Calculated properties

With PET-OMAD-S (machine-learned potential), we obtain for rock-salt BaO (space group Fm-3m) a mean linear thermal expansion coefficient at 300 K of 17.99 10⁻⁶/K, a mean Grüneisen parameter at 300 K of 2.084, a heat capacity at constant pressure at 300 K of 48.74 J/(mol K) and an entropy at 298.15 K of 74.96 J/(mol K). In experiments on it, the linear thermal expansion coefficient is 17.8 10⁻⁶/K (B1, 293 to 1148 K), the Grüneisen parameter is 1.56, the heat capacity is 47.78 J/(mol K) and the standard entropy is 72.1 J/(mol K) (cubic, 298 K).
With PET-OMAD-S (machine-learned potential), we obtain for B2 RhAl (space group Pm-3m) (at 1.5 GPa) a mean linear thermal expansion coefficient at 300 K of 9.258 10⁻⁶/K, a mean Grüneisen parameter at 300 K of 1.924, a heat capacity at constant pressure at 300 K of 45.22 J/(mol K) and an entropy at 298.15 K of 50.34 J/(mol K).
With PBEsol, we obtain for rock-salt LiBr (space group Fm-3m) a mean linear thermal expansion coefficient at 300 K of 43.66 10⁻⁶/K, a mean Grüneisen parameter at 300 K of 1.926, a heat capacity at constant pressure at 300 K of 50.66 J/(mol K) and an entropy at 298.15 K of 72.04 J/(mol K). Measurements on it find a linear thermal expansion coefficient of 50 10⁻⁶/K (NaCl type), a Grüneisen parameter of 1.7 (298 K, thermal expansion), a heat capacity of 48.94 J/(mol K) (298.15 K) and a standard entropy of 74.3 J/(mol K) (298 K).
Calculations on CaGaGeH (space group P3m1, no. 156) with PET-OMAD-S (machine-learned potential) yield a mean linear thermal expansion coefficient at 300 K of 23.20 10⁻⁶/K, a mean Grüneisen parameter at 300 K of 1.807, a heat capacity at constant pressure at 300 K of 81.08 J/(mol K) and an entropy at 298.15 K of 110.84 J/(mol K).
With PET-OMAD-S (machine-learned potential), we obtain for rock-salt HfC (space group Fm-3m) a mean linear thermal expansion coefficient at 300 K of 6.545 10⁻⁶/K, a mean Grüneisen parameter at 300 K of 1.716, a heat capacity at constant pressure at 300 K of 38.74 J/(mol K) and an entropy at 298.15 K of 41.92 J/(mol K). When HfC (Fm-3m) is measured, the linear thermal expansion coefficient is 6.4 10⁻⁶/K (cubic, 298 to 1273 K), the heat capacity is 37.4 J/(mol K) (B1) and the standard entropy is 41.21 J/(mol K) (298 K).
With PBE, we obtain for fcc aluminum (Al) a mean linear thermal expansion coefficient at 300 K of 21.43 10⁻⁶/K, a mean Grüneisen parameter at 300 K of 2.117, a heat capacity at constant pressure at 300 K of 24.15 J/(mol K) and an entropy at 298.15 K of 27.91 J/(mol K). Experimentally, it has a linear thermal expansion coefficient of 24 10⁻⁶/K (fcc), a Grüneisen parameter of 2.17 (298 K, from thermal expansion data), a heat capacity of 24.4 J/(mol K) (298.15 K, evaluated compilation) and a standard entropy of 28.33 J/(mol K) (298.15 K).
Calculations on sodium iodide (NaI) (space group Fm-3m, no. 225) with PBE yield a mean linear thermal expansion coefficient at 300 K of 46.48 10⁻⁶/K, a mean Grüneisen parameter at 300 K of 1.808, a heat capacity at constant pressure at 300 K of 52.82 J/(mol K) and an entropy at 298.15 K of 101.18 J/(mol K). Measurements on it find a linear thermal expansion coefficient of 45.1 10⁻⁶/K (283 K), a Grüneisen parameter of 1.74, a heat capacity of 52.09 J/(mol K) (298 K) and a standard entropy of 98.53 J/(mol K) (298 K).
With PBEsol, we obtain for B2 cobalt aluminide (CoAl) (P = 6 GPa) a mean linear thermal expansion coefficient at 300 K of 7.816 10⁻⁶/K, a mean Grüneisen parameter at 300 K of 1.590, a heat capacity at constant pressure at 300 K of 43.10 J/(mol K) and an entropy at 298.15 K of 40.08 J/(mol K). In experiments on CoAl (cubic, Pm-3m) at ambient pressure, the standard entropy is 54.4 J/(mol K) (298 K).
With PBE, we obtain for Si7Ge (space group P-43m, no. 215) a mean linear thermal expansion coefficient at 300 K of 3.462 10⁻⁶/K, a mean Grüneisen parameter at 300 K of 0.544, a heat capacity at constant pressure at 300 K of 164.08 J/(mol K) and an entropy at 298.15 K of 168.16 J/(mol K).
Calculations on B1 sodium fluoride (NaF) (P = 4.5 GPa) with PBEsol yield a mean linear thermal expansion coefficient at 300 K of 21.66 10⁻⁶/K, a mean Grüneisen parameter at 300 K of 1.430, a heat capacity at constant pressure at 300 K of 45.22 J/(mol K) and an entropy at 298.15 K of 46.24 J/(mol K). As measured, NaF (Fm-3m) at ambient pressure has a linear thermal expansion coefficient of 36 10⁻⁶/K (293 K), a Grüneisen parameter of 1.72 (298.15 K, thermodynamic) and a heat capacity of 46.85 J/(mol K) (298 K). As measured, NaF (cubic, Fm-3m) at ambient pressure has a standard entropy of 51.2 J/(mol K) (298 K).
Calculations on L10 CuPd with PET-OMAD-S (machine-learned potential) yield a mean linear thermal expansion coefficient at 300 K of 14.23 10⁻⁶/K, a mean Grüneisen parameter at 300 K of 2.368, a heat capacity at constant pressure at 300 K of 48.80 J/(mol K) and an entropy at 298.15 K of 70.22 J/(mol K).
Calculations on beryllium telluride (BeTe) (space group F-43m, no. 216) with PBEsol yield a mean linear thermal expansion coefficient at 300 K of 7.359 10⁻⁶/K, a mean Grüneisen parameter at 300 K of 0.863, a heat capacity at constant pressure at 300 K of 41.30 J/(mol K) and an entropy at 298.15 K of 52.72 J/(mol K). Experiment gives BeTe (F-43m) a linear thermal expansion coefficient of 7.66 10⁻⁶/K (300 K, handbook value).